DFT results

Compound	Symmetry	System	Theory	Remark	Volume per atom [A^3/atom]	experiment
Tl4BaV2O8	I41/a	-	r2SCAN+rVV10	-	18	-
HfSiC2	P3m1	at 6 GPa	AM05	-	13	-
BaPb2BrF5	P4/nmm	-	r2SCAN	-	19	-
Rb2BiInBr6	I4/m	-	r2SCAN+rVV10	-	38	-
ordered Ta0.5Nb0.5N	P-3m1	-	PET-MAD-S 1.6 (machine-learned potential)	-	11	-
B2 MgAg	Pm-3m	+3% isotropic strain within the (001) plane	r2SCAN	doubtful: the k-mesh, or the interpolation on it, may be too coarse	19	unstrained MgAg (Pm-3m): volume = 16.85 Å³/atom (diffraction)
silver subfluoride (Ag2F)	-	-	r2SCAN+rVV10	-	14	volume = 14.56 Å³/atom (diffraction)
CsCd5Tl4	P-3m1	-	r2SCAN	-	32	-
SrLaFeSnO6	Pc	-	r2SCAN+U	-	13	-
SrMgZnN2	P2/m	1 + 1 superlattice	PET-OMat-S (machine-learned potential)	-	14	-
zircon-type LuPO4	I4_1/amd	-	LDA	-	11	volume = 11.40 Å³/atom (diffraction)
ordered MoZr0.5Ti0.5N2	P4mm	-	r2SCAN	-	10	-